- Ti4AuC2S (space group P-6m2): DFT-r2SCAN field gradient's asymmetry (C) 0.00, field gradient Vzz (S) 2.59 ×10²¹ V/m², field gradient's asymmetry (S) 0.00, quadrupole coupling size (S) 4.35 MHz, highest NQR line (S) 2.17 MHz
- Zr3AlO (space group #63): DFT-r2SCAN colour CIELAB (L*) 76, colour CIELAB (a*) -1, colour CIELAB (b*) 2, colour CIELAB (C*) 2
- bertrandite Be4Si2O7(OH)2: DFT-HSE06 volume 9.0 Å³/atom; vs observed: volume = 8.94 Å³/atom (diffraction)
- Na3Y2ScO6 (space group #12): DFT-r2SCAN electron density of states mass 1.7 m_e, effective density of conduction states at 300 K 5.7e+19 per cm³, distance to the next conduction band 0.47 eV, hole mass 3.0 m_e, hole density of states mass 9.0 m_e, effective density of valence states at 300 K 6.7e+20 per cm³